Computed values

crystal, symmetry, case, method, remark, result, experiment
AgSrPoF, "P4/nmm, No. 129", -, r²SCAN+rVV10, -, mass per unit volume 7.50 g/cc; formation energy ΔEcp relative to the most competing phases 16 meV per atom; E_coh 4.15 eV/atom, -
Mn2ScTaO6, R3, -, r²SCAN, -, mass per unit volume 6.22 g/cc; formation energy ΔEcp relative to the most competing phases 6 meV per atom; E_coh 6.39 eV/atom, -
cesium monouranate, "I4/mmm, No. 139", temperature: 300, "Boltzmann equation in PET-OMat, on a structure that the potential relaxed and DFT didn't", -, "directionally averaged lattice contribution to the thermal conductivity at 300 K (MLFF + BTE) 3.20 W m-1 K-1; BTE-calculated κ_latt in the direction of easiest heat flow at 300 K (ML interatomic potential) 4.39 W m-1 K-1; lattice contribution to the thermal conductivity at 300 K, minimized over direction (Boltzmann equation, ML interatomic potential) 0.84 W m-1 K-1; κph anisotropy ratio (max/min, 300 K, MLFF + BTE) 5.25; κL,avg (300 K, isotopically pure, BTE, MLIP) 3.22 W m-1 K-1; average phonon linewidth as a percentage of frequency at 300 K from a BTE calculation with a machine learning potential (MLP) 3.3 %", -
cadmium aluminate, "Fd3̄m, No. 227", on the lattice of ZnAl2O4, GGA-PBEsol, -, Poisson's ratio (Hill) 0.411; isotropic aggregate VP 7.929 km s⁻¹; polycrystalline shear wave velocity 3.086 km s⁻¹; ΘD (elastic) 492.1 K, -
lanthanum yttrium oxide, "P3̄m1, No. 164", -, MACE-MPA-0 (machine-learned potential), -, heat of formation -3.6 eV/atom, -
YBr2F, P63/mmc, Se on Br's site, "r²SCAN+rVV10, against HSE06's band edges", -, "min(ET − EV, EC − ET) for the deepest defect level 1.97 eV; defect acceptor level above the valence band edge 1.97 eV", -
NbMoRuC, P-6m2, -, BLYP, -, D(E) averaged from about 0.2 eV below to about 0.2 eV above EF 0.634 states/eV per atom, -
K2SnF6, C2/m, no spin, r²SCAN+U, -, mass per unit volume 2.96 g/cc, -
Na₂CsP, "Fm3̄m, No. 225", -, r²SCAN+rVV10, -, calculated E_gap 1.3 eV, -
BaPbNb2O6, P4mm, -1% biaxial strain in the (001) plane, GGA-PBEsol, -, lattice parameter a 5.696 Å; unit-cell parameter c 4.077 Å; mass per unit volume 7.864 g/cc; mean distance to the closest neighbouring atom 2.185 Å; shortest bond length from Nb to its first coordination sphere 2.014 Å; distance from Nb to its farthest first-shell neighbor 2.039 Å, -
HgPb₄Te₅, "I4/m, No. 87", -, r²SCAN+rVV10, -, heat of formation -0.4 eV/atom, -
SrIr2Si2, I4/mmm, "(001) surface, another cut", r²SCAN, -, E_surf 1.2 J/m^2, -
LiNbO3-type magnesium metastannate, -, -, r²SCAN+rVV10, -, heat of formation -2.4 eV/atom, -
lithium metal, "Im3̄m, No. 229", -, GGA-PBEsol, -, V/N 20 A^3/atom, "volume = 21.61 Å³/atom (293 K, diffraction)"
CoMnO3(OH), Pm, -, r²SCAN+rVV10, -, V/N 8 A^3/atom, -
4H-zinc sulphide, "P6₃mc, No. 186", -, PBE+D3, -, electron effective mass m* 0.17 mₑ, ZnS (hexagonal (C6v)): electron mass = 0.28 m_e (single crystal)
Al₃Th, "P6₃/mmc, No. 194", -, r²SCAN+rVV10, -, total magnetic moment per atom 0.0 μ_B/atom, -
Lu₂OBrCl₅, "Cm, No. 8", -, r²SCAN+D4, -, V/N 27 A^3/atom, -
calcium magnesium oxide, "Fd3̄m, No. 227", -, GGA-PBEsol, doubtful: it includes the strain energy of another functional's geometry, relative energy vs. P4/mmm ordering -69.70 meV per atom, -
GeH2Br2, P21, -, r²SCAN+D4, -, heat of formation -0.3 eV/atom, -
zinc-blende InAs, F-43m, -, DFT-LDA, -, V/N 28 A^3/atom, volume = 27.79 Å³/atom (diffraction)
InLuS₂, "R3̄m, No. 166", -, r²SCAN, -, total magnetic moment per atom 0.0 μ_B/atom, -
HgMgS₂, "P4̄m2, No. 115", on the lattice of CdHgS2, GGA-PBEsol, -, frequency of the lowest Γ-point optical mode (negative values denote imaginary frequencies) 56.51 cm^-1, -
CuGa₂, "P3̄m1, No. 164", -, r²SCAN, -, V/N 15 A^3/atom, CuGa2 (P4/mmm): volume = 15.59 Å³/atom (diffraction)